Simulation summary

TiMn₂Co₄Sb₃ (I-4m2, #119) / r²SCAN, harmonic, at constant volume / Cv (r2SCAN, harmonic, T = 298 K) 231 J/(mol K)
Cr₂TiS₄ (C2/m, #12) / r2SCAN / isochoric molar heat capacity at 50 K 19.6 J/(mol K) / isochoric molar heat capacity at 100 K 74.2 J/(mol K) / isochoric molar heat capacity at 200 K 135.1 J/(mol K) / isochoric molar heat capacity at 298 K 154.7 J/(mol K) / isochoric molar heat capacity at 600 K 169.4 J/(mol K) / isochoric molar heat capacity at 1000 K 172.9 J/(mol K)
V₂MnB₂ (P4/mbm, #127) / r²SCAN, harmonic, at constant volume / Cv (r2SCAN, harmonic, T = 298 K) 89.0 J/(mol K)
TiW7 (Im-3m) / PBEsol+DMFT at 600 K with a fixed double counting / DMFT magnetic-ion character of the band-edge states (lesser of the two edge values, 0 if there is no gap or a broad band defines it) 0.00 % / electronic heat capacity coefficient by DMFT 6.16 mJ/(mol K²)
Nd₂TeS₂ (P-3m1, #164) / r²SCAN+rVV10 / isochoric molar heat capacity at 50 K 46.5 J/(mol K) / isochoric molar heat capacity at 100 K 83.0 J/(mol K) / isochoric molar heat capacity at 200 K 110.0 J/(mol K) / isochoric molar heat capacity at 298 K 117.5 J/(mol K) / isochoric molar heat capacity at 600 K 123.0 J/(mol K) / isochoric molar heat capacity at 1000 K 124.0 J/(mol K)
U₂Mo (Fmmm, #69) / r2SCAN / hull distance 88 meV per atom / E_coh 5.43 eV/atom / electronic density of states at the Fermi level N(EF) 1.53 per eV per atom / γ_bare 10.80 mJ/(mol K²) / mass per unit volume 16.81 g cm⁻³ / formation energy with SOC 0.052 eV/atom
Y₈PdTe₄Se₃ (R-3m, #166) / r²SCAN+rVV10 / hull distance 25 meV per atom / E_coh 5.25 eV/atom / electronic density of states at the Fermi level N(EF) 0.41 per eV per atom / γ_bare 15.5 mJ/(mol K²) / mass per unit volume 6.10 g cm⁻³ / formation energy with SOC -1.667 eV/atom
TiTe₃ (P4/mmm, #123), (110) in-plane biaxial strain of +2% / PBEsol+DMFT / γ 83.72 mJ/(mol K²)
NbMnCoIr (Pmmm, #47) / r2SCAN / hull distance 73 meV per atom / E_coh 5.70 eV/atom / electronic density of states at the Fermi level N(EF) 0.45 per eV per atom / γ_bare 4.24 mJ/(mol K²) / mass per unit volume 11.42 g cm⁻³ / formation energy with SOC -0.321 eV/atom
Ag₂NiO₂ (R-3m, #166) / r²SCAN+U / hull distance 32 meV per atom / electronic density of states at the Fermi level N(EF) 0.29 per eV per atom / γ_bare 3.40 mJ/(mol K²) / mass per unit volume 8.55 g cm⁻³ [experiment: Ag2NiO2 (C2/m): Sommerfeld coefficient 18.8 mJ/(mol K²) (below 11 K, by heat-relaxation calorimetry, on a powder)]
ZrVGe (P4/nmm, #129) / PBEsol+DMFT / γ 3.597 mJ/(mol K²)
Ru4CoNi2 (Fmm2) / PBEsol+DMFT / γ 35.245 mJ/(mol K²)
YPt₂B₂C (I4/mmm, #139) / r2SCAN / isochoric molar heat capacity at 50 K 33.6 J/(mol K) / isochoric molar heat capacity at 100 K 66.0 J/(mol K) / isochoric molar heat capacity at 200 K 102.6 J/(mol K) / isochoric molar heat capacity at 298 K 119.4 J/(mol K) / isochoric molar heat capacity at 600 K 138.0 J/(mol K) / isochoric molar heat capacity at 1000 K 144.6 J/(mol K)
Ta₂WTi (Fm-3m, #225) / PBEsol+DMFT / γ 16.740 mJ/(mol K²)
MgS (P6₃mc, #186), relaxed from P63mc / r2SCAN / third-law entropy at 298.15 K 50.02 J/(mol K) [experiment: MgS (cubic, Fm-3m): standard entropy 50.3 J/(mol K) (298 K)]
Li₂PdF₆ (P4₂/mnm, #136) / r2SCAN / isochoric molar heat capacity at 50 K 25.2 J/(mol K) / isochoric molar heat capacity at 100 K 74.7 J/(mol K) / isochoric molar heat capacity at 200 K 145.8 J/(mol K) / isochoric molar heat capacity at 298 K 180.0 J/(mol K) / isochoric molar heat capacity at 600 K 211.5 J/(mol K) / isochoric molar heat capacity at 1000 K 219.6 J/(mol K)